We ran DFT (r2SCAN) on the 99Ru Mössbauer effect in KLiRu2O8 [C2/m, no. 12] and found that its Ru isomer shift δ (vs. Ru metal) is 0.76 mm/s, its quadrupole coupling eQV_zz at the Ru site is -0.36 mm/s, its Ru-site V_zz is -4.67 ×10²¹ V/m² and its quadrupole asymmetry parameter for ruthenium is 0.02.
When RbGaPH [P63mc] is calculated with r2SCAN+D3(BJ), the average high-frequency dielectric constant is 5.805, the mean long-wavelength refractive index is 2.409 and the extraordinary minus ordinary refractive index is -0.488.
We ran DFT (r2SCAN) on La2IrAu [P21/m] and found that its ω_p is 3.79 eV, its Fermi velocity v_F (rms) is 4.54 ×10⁵ m/s, its ρλ is 16.9 ×10⁻¹⁶ Ω m², its minimum plasma frequency is 3.38 eV, its maximum Drude plasma frequency is 4.10 eV and its product of resistivity and electron mean free path along the most favourable axis is 14.1 ×10⁻¹⁶ Ω m².
When C7Si9 [R3m, no. 160] is calculated with DFT-LDA, the density of states within about 0.4 eV of the Fermi energy is 0.224 states/eV per atom.
When In2Te [P4/nmm, no. 129] is calculated with r2SCAN+rVV10, the calculated energy band gap is 0.0 eV.
When ReCl2F6 [Pc, no. 7] is calculated with r2SCAN+rVV10, the calculated direct band gap is 0.45 eV and the calculated band gap including spin-orbit coupling is 0.42 eV.
We ran r2SCAN+U on orthorhombic erbium manganite (remark: 4f moments left out) and found that its magnetic moment per atom is 0.8 μB per atom.
We ran DFT (r2SCAN) on Cu2GaBiO6 [R3, no. 146] and found that its mean atomic volume is 11 Å3/atom.
We ran DFT (r2SCAN) on AgGaTe2 [R3m] and found that its mean atomic volume is 31 Å3/atom. When AgGaTe2 (I-42d) is measured, the volume is 29.51 Å³/atom (diffraction).
We ran DFT (r2SCAN) on Si replacing Hf complexed with N replacing O in ferroelectric orthorhombic hafnium oxide (remark: some electrons of N_O–Si_Hf(-3) may be the host's own) and found that its E_b (N_{O}^- + Si_{Hf}^2- ⇌ (N_{O}-Si_{Hf})^3-, isolated defects minus complex) is -0.28 eV.
We ran r2SCAN+D3(BJ) on InSbS [C2/m, no. 12] and found that its hole eff. mass (directional harmonic avg.) is 0.589 mₑ, its isotropic shear modulus μ (Hill approximation) is 11.06 GPa, its Young's modulus (Voigt–Reuss–Hill average) is 27.73 GPa and its Hill-averaged Poisson ratio is 0.254.
We ran HISS on Pb3CdSeTe3 [Amm2, no. 38] and found that its calculated energy band gap is 1.2 eV.